Calculated properties

compound & space group & case & method & remark & volume [Å³/atom] & expt. \\
\hline
MoTi3S4Se4 & P3m1 & - & rev-vdW-DF2 & - & 20.1 & - \\
MnGaSn & I4mm, no. 107 & ε_biax = +0.5% in the (001) plane & DFT-PBEsol & - & 16.6 & - \\
AlGa & R-3m & -1% biaxial strain in the (0001) plane & DFT-PBEsol & doubtful: the k-mesh, or the interpolation on it, may be too coarse & 16.5 & - \\
CoP3 & Im-3 & - & DFT (LDA) & - & 13.7 & volume 14.33 Å³/atom (diffraction) \\
Rb₄V₃F₁₀ & I4/mmm, no. 139 & - & r2SCAN+U & - & 15.7 & - \\
Mg₄Sc₃S₈ & C2/m, no. 12 & - & DFT-r2SCAN & - & 18.7 & - \\
Sc₂S₃ & C2/c, no. 15 & - & DFT-r2SCAN & - & 21.3 & - \\
ScIn₂Al₂N₅ & R3m, no. 160 & ordered, space group R3m, 10% unlike pairs & DFT-PBEsol & - & 13.1 & - \\